Simulation summary

ZnCo4V3 (R-3m) by MACE-MPA-0 (machine-learned potential) -> elastic constant C44 35.00 GPa, Poisson's ratio (Hill average) 0.400, longitudinal speed of sound in a polycrystal 5.319 km/s, transverse speed of sound in a polycrystal 2.176 km/s, elastic Debye temperature 321.0 K
lithium hexahydridoplatinate(IV) (Fm-3m), cadmium replacing lithium (Cd_Li), μ_i fixed by the host's decomposition phases by r²SCAN with HSE06 band edges -> formation energy with Fermi level in mid gap 0.40 eV
Na4SbO5 (I4) by r2SCAN -> net magnetic moment 0.10 μB per atom
magnesium orthogermanate(010) slab (Pbam), 18.0 Å thick by r2SCAN (remark: doubtful: the reference from which the result counts may be unsound) -> surface energy 1.41 J/m²
C18H14Cl2CoN4 (Pc) by r²SCAN+rVV10 -> site moments (Co) 2.39 μB
Sr8IrAu2 (C2/m) by r²SCAN+rVV10 -> volume 42.2 Å³ per atom
RhBa6As2I3 (C2/m) by r²SCAN+rVV10 -> mean electron effective mass 1.40 electron masses
(C4H6O4)(CH4N2S)2 (P-1) by r²SCAN+rVV10 -> volume 9.9 Å³ per atom [experiment: volume = 10.85 Å³/atom (300 K, diffraction)]
CdCu2O4(211) slab (I41/a) by the study of adsorption in HSE06+D4 (starting from r²SCAN's structures) -> adsorption energy of OH by HSE06+D4 -0.68 eV
RuRh2Al3 (P4/mmm) by PET-OMat-S (machine-learned potential) (remark: without LO-TO splitting) -> highest zone-center phonon frequency 372 cm⁻¹
BiSnK2 (P21/m) by r2SCAN -> shear modulus 10 GPa, Young's modulus 26 GPa
rock-salt BaO (Fm-3m), -1% biaxial strain in the (001) plane by PBEsol (remark: doubtful: two programs disagree under PBEsol; without LO-TO splitting) -> highest zone-center phonon frequency 122 cm⁻¹ [experiment: unstrained BaO (Fm-3m): highest zone-centre phonon = 146 cm⁻¹ (infrared TO mode)]